Measured properties

C2S7Cl6 (P-1, 30 atoms per cell, diffraction) | measured | unit cell volume 754.6 Å³, or 25.15 Å³ per atom